{"compound": "Sr2Co2O5", "space_group": "Ima2", "method": "vdW-DF-cx", "volume [Å³/atom]": 12.8, "measured": "volume = 13.36 Å³/atom (diffraction)"}
{"compound": "VCrIr3Ni3", "space_group": "P-6m2", "method": "GGA-PBEsol", "volume [Å³/atom]": 12.3}
{"compound": "CoZr₂Se₄ (cobalt zirconium selenide)", "space_group": "C2/m", "method": "r²SCAN", "volume [Å³/atom]": 21.2}
{"compound": "VRu₅ intermetallic", "space_group": "P1", "method": "r²SCAN", "volume [Å³/atom]": 13.5}
{"compound": "PtNiGe2Si2", "space_group": "R-3m", "method": "MACE-MPA-0 (machine-learned potential)", "volume [Å³/atom]": 16.3}
{"compound": "INiO₆Rb", "space_group": "P312", "method": "PBEsol+U", "volume [Å³/atom]": 15.2}
{"compound": "S₂Sb₂SeTeTl₂", "space_group": "P1̄", "method": "vdW-DF-cx", "volume [Å³/atom]": 28.9}
{"compound": "CoCuF4", "space_group": "Cmmm", "system": "1 + 1 superlattice", "method": "PET-OMat-S (machine-learned potential)", "volume [Å³/atom]": 11.8}
{"compound": "B₄Co₁₉Si₈", "space_group": "C2", "method": "r²SCAN", "volume [Å³/atom]": 9.9}
{"compound": "NbVI₆ (niobium vanadium iodide)", "space_group": "P3̄1m", "system": "+1.5% uniaxial deformation along [112̄0]", "method": "r2SCAN+D3(BJ)", "volume [Å³/atom]": 36.4}
{"compound": "spinel manganese ferrite", "space_group": "Fd3̄m", "method": "PET-OMATPES (a learned potential that was trained on r2SCAN), at its own relaxed structure and not DFT's", "volume [Å³/atom]": 10.7, "measured": "volume = 10.96 Å³/atom (diffraction)"}
{"compound": "Si5CGe4", "space_group": "I-4m2", "method": "GGA-PBEsol", "volume [Å³/atom]": 18.6}